DFT results

With r2SCAN, we obtain for rhombohedral Nb4SnW5 (R-3m) (without spin polarization) a D_calc of 13.66 g/cm³, a cohesive energy of the solid of 6.88 eV per atom and a density of states at the Fermi energy of 0.59 per eV per atom.
Calculations on Nb2InC MAX phase (P63/mmc) with r2SCAN yield a solar absorption efficiency of a flat surface of 48 %, a localised surface plasmon Q factor (−ε1/ε2) for 633 nm light of 0.00, a 633 nm reflectivity of 46 %, a luminous transmittance in daylight (10 nm film) of 24 %, an absolute reflectance anisotropy between polarizations at 633 nm of 4 points and a mean imaginary relative permittivity ε″ due to interband transitions in the 800–2500 nm range of 25.0.
Calculations on Ca2MnCdSb2F2 (P-4m2) with r2SCAN (remark: or more) yield a hole effective mass in the heaviest direction of 50 m_0.
With r2SCAN, we obtain for orthorhombic AuRb2Sb (Cmcm) a D_calc of 5.35 g/cm³, a decomposition energy (negative if stable) of -42 meV/atom and a cohesive energy of the solid of 2.47 eV per atom.
Calculations on CsCl-type ZnZr with LDA yield a mean atomic volume of 17.2 Å^3/atom. When it is measured, the volume is 18.56 Å³/atom (diffraction).
Calculations on Pb2ZnWO6 (I4mm) with r²SCAN+rVV10 yield a ΔHf of -1.84 eV per atom.
With r2SCAN, we obtain for tetragonal F4O4Sr3W (I-42m) a magnetization M of 0.00 μB per atom.
With r²SCAN+rVV10, we obtain for rhombohedral FeO3Rh (R-3) a D_calc of 6.66 g/cm³, a decomposition energy (negative if stable) of 59 meV/atom and a cohesive energy of the solid of 5.14 eV per atom.